First-principles data

r²SCAN+U gives Co2TeO6 in P2 a J_s of 0.00 T and a FM stabilisation energy against the most favourable competing order of -11 meV per magnetic atom.
r²SCAN predicts that Eu2AlSiO6 in I4/mmm (remark: the magnetic order is undecided) has a J_s of 1.50 T, an absolute value of the spin polarization at E_F of 100 % and a FM stabilisation energy against the most favourable competing order of 3 meV per magnetic atom.
r²SCAN+U gives K2Cr3F9 in Cmmm a J_s of 0.64 T, an absolute value of the spin polarization at E_F of 100 % and a FM stabilisation energy against the most favourable competing order of 5.9 meV per magnetic atom.
r²SCAN predicts that Li3MnFe4O8 in P1 (remark: the magnetic order is undecided) has a J_s of 0.25 T, an absolute value of the spin polarization at E_F of 50 % and a FM stabilisation energy against the most favourable competing order of -280 meV per magnetic atom.
r²SCAN+U predicts that Cr2OsO6 in P42/mnm has a J_s of 0.80 T, an absolute value of the spin polarization at E_F of 59 % and a FM stabilisation energy against the most favourable competing order of 7.9 meV per magnetic atom.
r²SCAN+U predicts that Rb4TiRuO6 in Amm2 has a J_s of 0.00 T and a FM stabilisation energy against the most favourable competing order of -14 meV per magnetic atom.
r²SCAN predicts that Mn2Se3 in P-3m1 has a J_s of 0.86 T, an absolute value of the spin polarization at E_F of 100 % and a FM stabilisation energy against the most favourable competing order of 10 meV per magnetic atom.
r²SCAN+rVV10 gives VI3 in Cmcm a J_s of 0.00 T. When VI3 (R-3) is measured, the saturation moment per atom is 0.3 μB (magnetization).